Task: estimate the r2SCAN result for Na-site Ca (Ca_Na) (site 1 of 3) in Na2ZrSe3 (space group C2/m, #12) (1 out of 12).
Answer: lattice parameter a 6.961 angstrom, lattice parameter b 11.99 angstrom, c-axis length 7.210 angstrom, average distance from the impurity site to the 6 nearest atoms 2.950 angstrom and ΔV_atom/V_atom -0.735 %

Task: estimate the r2SCAN with the coupling to phonons result for Tm5Pb2Ge2 (space group Cmce).
Answer: r2SCAN Sommerfeld coefficient 10.17 mJ/(mol K²)

Experimentally, KCoF3 (Pm-3m) has a Debye temperature of 435 K (295 K, from elastic constants, VRH average of room-temperature elastic constants of Rousseau et al.).
Task: estimate the r2SCAN+U result for perovskite KCoF3 (space group Pm-3m).
Answer: mean phonon frequency 221 cm-1, Debye temperature from the mean phonon frequency 425 K, largest gap in the phonon spectrum 0 cm-1, zero-point energy (ZPE) 41.2 meV/atom and specific isochoric heat capacity c_v at T = 298 K 0.718 kJ/(kg K)

Q: What does r2SCAN give for a (110)-oriented slab of IrRhZnSn (~9 Å thick, outermost Ir replaced by Ru) (remark: doubtful)?
A: The near-Fermi-level density of states (DOS, window half-width ≈ 0.2 eV) is 0.497 states/eV per atom.

Q: What does r2SCAN+rVV10 give for HfZr2Se6 (space group P-3m1, #164) (calculated at 600 K)?
A: The phonon frequency at 50% of cumulative κ_lat (grain size 100 nm) is 56 cm-1 and the phonon frequency at 90% of cumulative κ_lat (grain size 100 nm) is 128 cm-1.

Q: What does PBEsol give for CaAu2SiSTe3 (space group Cm) (remark: doubtful)?
A: The reciprocal of the direction-averaged inverse hole effective mass is 0.412 m_e.

Task: estimate the r2SCAN result for FeCoAlSi (space group Pmmm, #47).
Answer: Al-site V_zz -1.13 ×10²¹ V/m², Al quadrupolar asymmetry parameter η_Q 0.43, Al NQCC (absolute value) 3.99 MHz, position of the highest-frequency peak in the aluminum NQR spectrum 1.16 MHz, Si-site V_zz -1.45 ×10²¹ V/m² and Si quadrupolar asymmetry parameter η_Q 0.57

Task: estimate the r2SCAN+rVV10 result for trigonal CaZn2As2(10-11) on an orthorhombic Cu2CdGeS4(010) substrate.
Answer: work of separation per unit area 0.499 J/m^2, d_min (film–substrate) 2.37 angstrom and interfacial dipole shift -0.512 eV

Task: estimate the r2SCAN result for ScPdZnAl (space group F-43m, #216) (remark: metallic, and in good metals electrons carry most of the heat).
Answer: K/μ 2.98, longitudinal speed of sound 5.21 km s⁻¹, transverse acoustic velocity 2.51 km s⁻¹, average sound velocity 2.82 km s⁻¹, θ_Debye 334 K and glass limit of κ_lat 0.90 W/mK

Task: estimate the HSE06 result for Cd2Mg3S3Se2 (space group Imm2) (+1.6% biaxial strain in the (010) plane, other dimensions held).
Answer: calculated lowest direct band-gap energy E_dir 2.764 eV

Q: What does r2SCAN give for Y4Ti2Nb2O15 (space group Imm2, #44)?
A: The number of 4d electrons per yttrium atom in filled states is 1.1, the band center ε_4d − E_VBM of occupied Y states is -2.76 eV, the number of 3d electrons per titanium atom in filled states is 1.9, the band center ε_3d − E_VBM of occupied Ti states is -2.96 eV, the number of 4d electrons per niobium atom in filled states is 2.5 and the band center ε_4d − E_VBM of occupied Nb states is -3.88 eV.

Q: What does r2SCAN give for HfZrRh4Zn2 (space group P4/mmm, #123)?
A: The Zr-site V_zz is 0.28 ×10²¹ V/m², the Zr quadrupolar asymmetry parameter η_Q is 0.00, the Zr NQCC (absolute value) is 1.18 MHz, the position of the highest-frequency peak in the zirconium NQR spectrum is 0.355 MHz, the Rh-site V_zz is 0.41 ×10²¹ V/m² and the Rh quadrupolar asymmetry parameter η_Q is 0.55.